compound, symmetry, case, theory, remark, result, measured
Ta, "Im-3m, cubic", under 12 GPa pressure, PET-OMAD-S (machine-learned potential), -, G_Hill 32.31 GPa; modulus of elasticity (Hill average) 92.40 GPa; C11 255.0 GPa; C12 202.3 GPa; C44 37.00 GPa; Poisson's ratio (Hill) 0.430, "Ta (Im-3m) at ambient pressure: shear modulus 68.61 GPa (298 K, quasi-isotropic), C12 161 GPa (single crystal, 300 K), C44 81.8 GPa (single crystal, 298 K, adiabatic); Ta (bcc, Im-3m) at ambient pressure: Young's modulus 185 GPa, C11 265 GPa (single crystal, 300 K, ultrasonic wave velocity), Poisson's ratio 0.35 (soft annealed)"
ThOF2, C2/m, -, HSE06, -, calculated direct gap Eg^dir 6.96 eV, -
cubic BAs, F-43m, +0.8% biaxial strain in the (111) plane, PBEsol, -, bulk elastic modulus 132 GPa, "unstrained BAs (cubic, F-43m): bulk modulus 148 GPa"
NaCrSe2, "R-3m, rhombohedral", -, r2SCAN+rVV10, -, volume 20 Å^3/atom, "volume 20.50 Å³/atom (300 K, diffraction)"
KAg, Pm-3m, -, PBE, -, volume 35 Å^3/atom, -
PbSnF6, R-3, -, HSE06, -, calculated band gap 6.8 eV, -
AlBN2, P3m1, +2.4% biaxial strain in the (10-10) plane, PBE, -, volume 9 Å^3/atom, -
Zr2TiC3, "I4/mmm, tetragonal", -, PBEsol, -, formation enthalpy -0.9 eV atom⁻¹, -
CsPbBr3, "R-3, rhombohedral", -, HSEsol, -, calculated band gap 4.1 eV, -
PaAl2, "I4_1/amd, tetragonal", -, r2SCAN, -, shear elastic modulus 45.9 GPa; tensile modulus 118 GPa, -
calcite-type CdCO3, -, under 3 GPa pressure, PBEsol, -, lowest Γ-point phonon frequency excluding acoustic modes (imaginary reported as negative) 73.69 cm-1; average lattice thermal conductivity at 300 K 4.426 W m⁻¹ K⁻¹; in-plane (⊥ c) lattice thermal conductivity at 300 K 4.519 W m⁻¹ K⁻¹; c-axis lattice thermal conductivity at 300 K 4.242 W m⁻¹ K⁻¹; lattice thermal conductivity (κxx + κyy + κzz)/3 at 300 K with one isotope per element 4.458 W m⁻¹ K⁻¹, -
VCuI2F, C2/m, at 6 GPa, WC, "doubtful: differences from other cells or methods may come from unequal k-meshes, smearings or other settings", maximum site-projected spin moment 2.377 μB, -
hexagonal MgB2, -, under 20 GPa pressure, r2SCAN, -, ρ(300 K) 4 μΩ cm, "MgB2 (AlB2 type, P6/mmm) at ambient pressure: resistivity 10 μΩ cm (300 K, clean sample)"
SrMnOS, P63mc, -, "r2SCAN, by a search for non-collinear orders", -, net magnetic moment (non-collinear calculation) 0.00 μB per formula unit, -
ThMgAg2, "Fm-3m, cubic", -, r2SCAN, -, magnetic moment per atom 0.0 μB per atom, -
ScGaAlN3, "P3m1, trigonal", keeping the ScInAlN3 lattice, PBEsol, -, calculated minimum direct band gap 1.888 eV, -
LiCaN, "P4_2/mmc, tetragonal", -, "r2SCAN, with polar phonons by Feynman's polaron", -, large-polaron mass m_pol (electrons) 0.362 m_0, -
alpha-GeS, -, "two-dimensional crystal, layer count 1", rev-vdW-DF2, -, cleaving energy 0.5 J m⁻², -
Mg2Ni3P, R-3m, -, r2SCAN, -, calculated band gap 0.0 eV, -
TiS2, "P6_3/mmc, hexagonal", "two-dimensional crystal, 4 ML", rev-vdW-DF2, -, average distance from each atom to its closest neighbor 2.441 Å; vertical distance between the top and bottom atoms 21.24 Å; mean interlayer distance 6.074 Å, -
A15 V3Pt, Pm-3n, -, PBEsol, -, volume 13 Å^3/atom, volume 13.89 Å³/atom (diffraction)
Pd3H4, "Pm-3m, cubic", -, r2SCAN, -, volumetric mass density 8.72 g cm⁻³; energy relative to the most stable decomposition products 65 meV per atom; density of states at the Fermi level 0.12 per eV per atom, -
HfTaC2, P4/mmm, -, PBEsol, -, formation enthalpy -0.9 eV atom⁻¹, -
Cr2V2O7, "P-1, triclinic", -, r2SCAN+U, -, site magnetic moment (max.) 2.40 μB; μ_0M_s 0.85 T; energy by which FM order is favored over the best competing order 4.3 meV per magnetic atom, -
W2MoN3, "P-6m2, hexagonal", -, LDA, -, formation enthalpy -0.6 eV atom⁻¹, -
CsNaPtP2, "Cmcm, orthorhombic", -, r2SCAN+rVV10, -, magnetic moment per atom 0.0 μB per atom, -
Cu2BeSiTe4, "I-4, tetragonal", -, r2SCAN, -, calculated direct gap Eg^dir 1.13 eV, -
CuAu-ordered Ga0.5Al0.5N, "P-4m2, tetragonal", -, HSE06@PBE, -, calculated band gap 4.2 eV, -
alpha-quartz SiO2, "P3_121, trigonal", +1.5% isotropic strain within the (0001) plane, PBEsol, -, lattice constant a 5.033 Å; length of lattice vector c 5.443 Å; volumetric mass density 2.507 g cm⁻³; average distance from each atom to its closest neighbor 1.621 Å; shortest O nearest-neighbour distance 1.621 Å; longest center-to-vertex distance in the O coordination polyhedron 1.624 Å, "unstrained SiO2 (quartz, P3121): density 2.7 g/cm³ (specific gravity); unstrained SiO2 (α-quartz, P3121): a = 4.91, c = 5.4 Å"
EuNi5As3, "Cmcm, orthorhombic", -, r2SCAN, -, calculated band gap 0.0 eV, -
GaAs, -, under 1.5 GPa pressure, PET-OMat-S+D3(BJ) (machine-learned potential), -, volume 22 Å^3/atom, GaAs (F-43m) at ambient pressure: volume 22.59 Å³/atom (diffraction)
K2Te, "Fm-3m, cubic", -, GW (G0W0@PBE), -, calculated band gap 3.8 eV, -